DFT results

1. LaInPb5 [Cm]: r2SCAN total magnetic moment per atom 0.00 μB/atom
2. MgZrZn [P4/nmm]: HSE06 frequency of the lowest Γ-point optical mode (negative values denote imaginary frequencies) 82.85 cm⁻¹
3. Bi4Se3S3 [Pmc21]: HSE06 + SOC intrinsic electrical conductivity in the a direction divided by the relaxation time at 600 K 0.00014 ×10¹⁸ per Ω m s, intrinsic electrical conductivity in the a direction divided by the relaxation time at 900 K 0.0099 ×10¹⁸ per Ω m s, undoped electrical conductivity over relaxation time along the b axis at 600 K 9.9e-05 ×10¹⁸ per Ω m s, undoped electrical conductivity over relaxation time along the b axis at 900 K 0.0058 ×10¹⁸ per Ω m s, σ_cc/τ at zero doping and T = 600 K 0.00011 ×10¹⁸ per Ω m s, σ_cc/τ at zero doping and T = 900 K 0.0064 ×10¹⁸ per Ω m s
4. Ag2In2TeSe3 [C2], at 300 kelvin: r2SCAN+rVV10 upper cut-off frequency enclosing 50% of the integrated spectral thermal conductivity κ(ω) 26 cm⁻¹, upper cut-off frequency enclosing 90% of the integrated spectral thermal conductivity κ(ω) 83 cm⁻¹
5. InAl4P3Bi2 [R3m]: AM05 (remark: doubtful: it includes the strain energy of another functional's geometry) enthalpy of formation -0.11 eV atom⁻¹
6. MoO3 [Pc]: r2SCAN+rVV10 effective mass of holes in the c direction 1.4 m_e, m_h* (∥ b) 2.1 m_e
7. orthorhombic NiSi(001)/tetragonal HfO2(001): r2SCAN+rVV10 with HSE06 band edges (remark: this method failed a lab check: a barrier's change between two metals on one substrate) n-type barrier height 2.05 eV, p-type barrier height 4.26 eV
8. Sr2PdCu4Si3 [P-4m2]: r2SCAN colour parameter L* 77, CIELAB a* (+ red, − green) 6, color parameter b* 1, chroma (C*_ab) 6
9. Ni3Pd2Cu [P4/mmm], double counting: fixed, bands: pbesol, kelvin: 600: PBEsol+DMFT at 600 K with a fixed double counting magnetic-ion character at the poorer band edge in DMFT, set to 0 if gapless or if a wide band determines the gap 0.00 %
10. KHgPuSe3 [Cmcm]: r2SCAN+rVV10 Pu local moment 4.87 μB
11. Ca5Ag4 [C2/m]: r2SCAN colour parameter L* 87, CIELAB a* (+ red, − green) -1, color parameter b* 4, chroma (C*_ab) 4
12. glassy Ge–Si–S (48 at.% Ge, 16 at.% Si and 36 at.% S): r2SCAN+rVV10 (remark: a learned potential made the glass) mass density (ρ) 3.59 g/cc
13. Mn2RhAg [P4/mmm]: r2SCAN enthalpy of formation -0.27 eV atom⁻¹
14. trigonal Ag2F(10-10) on top of zircon-type HfSiO4(110), fit 2: r2SCAN+rVV10 shortest interatomic distance across the interface 2.03 Å, interfacial dipole -1.12 eV
15. LaAlO3 [Cmcm], F on O's site, site 8f at 0 0.31 0.09: r2SCAN with HSE06 band edges (remark: further charges may be stable) (+/-) charge transition level above the VBM 5.23 eV, (+/-) charge transition level below the CBM 0.85 eV
16. V4Cr [I4/m]: SevenNet-l3i5 (machine-learned potential) (remark: without LO-TO splitting) highest-frequency Γ mode without LO–TO splitting 254 cm⁻¹
17. BiSe [C2/m]: rev-vdW-DF2 enthalpy of formation -0.07 eV atom⁻¹ [measured: BiSe (P-3m1): formation enthalpy -46.1 kJ/mol (298.15 K)]
18. TaMnRuRh [F-43m]: r2SCAN enthalpy of formation -0.52 eV atom⁻¹
19. C16H12N2O [P1]: r2SCAN+rVV10 shifted to the HSE06 gap n_∞ 1.77, high-frequency dielectric constant 3.15, RI at 589 nm 1.83, birefringence Δn at long wavelengths 0.254, birefringence Δn at 589 nm 0.294, Abbe number (ν_d) 17
20. V2Cu2AlIn [P4/nmm], superlattice with a 2 + 2 repeat: PBEsol mean atomic volume 14.1 Å3/atom
21. MgBeO2 [Pna21], nitrogen-on-oxygen substitution (N_O), Wyckoff position 4a at (0.11, 0.15, 0.43), chemical potentials most favourable to the defect: r2SCAN with HSE06 band edges formation energy at the VBM for charge state 0 2.08 eV, formation energy at the VBM for charge state -1 4.93 eV
22. Cm4Se7S [P1]: r2SCAN energy separation to the next valence band of the same spin 0.01 eV
23. MgZnSnSe4 [I-4]: r2SCAN+rVV10 convex hull distance ΔE_hull 43 meV/atom, cohesive energy 3.34 eV atom⁻¹, calculated density 4.72 g/cc, formation energy E_f calculated with spin–orbit coupling (SOC) -0.802 eV atom⁻¹
24. C14H12Cl3N5Os [C2/c]: HSE06 calculated smallest direct band-gap energy E_g,dir 2.78 eV, calculated E_g (with SOC) 2.75 eV, calculated direct band gap with SOC 2.75 eV
25. LiZnP [F-43m], at 12 GPa: rSCAN mean atomic volume 13.6 Å3/atom [measured: LiZnP (F-43m) at ambient pressure: volume 16.08 Å³/atom (diffraction)]
26. monoclinic ZrO2 [P21/c], boron-on-oxygen substitution (B_O), 4e site (0.43, 0.17, 0.66): r2SCAN with HSE06 band edges (remark: further charges may be stable) PL band width W(300 K) for hole capture by the +1 state 0.60 eV
27. Ta3VSb12O32 [P1]: HSE06 calculated energy gap 2.48 eV
28. NbInGa [Cmcm]: PBEsol+DMFT calculated energy gap 0.00 eV
29. KBrCl2 [R-3m]: vdW-DF-cx (remark: without LO-TO splitting) highest-frequency Γ mode without LO–TO splitting 264 cm⁻¹
30. MgWRh2 [P4/mmm], zirconium-on-tungsten substitution (Zr_W), substituted fraction x = 1/8: r2SCAN DOS near E_F (about ±0.4 eV) 0.536 states/eV per atom
31. Ba2Ru3O8 [C2/m]: HSE06 calculated smallest direct band-gap energy E_g,dir 1.95 eV
32. PbC10N2H8Br2 [C2/m], free holes: r2SCAN + SOC thermoelectric power at 900 K and a carrier density of 1e+18 cm⁻³ 755 μV/K, thermoelectric power at 900 K and a carrier density of 1e+19 cm⁻³ 556 μV/K, thermoelectric power at 900 K and a carrier density of 1e+20 cm⁻³ 357 μV/K, thermoelectric power at 900 K and a carrier density of 1e+21 cm⁻³ 152 μV/K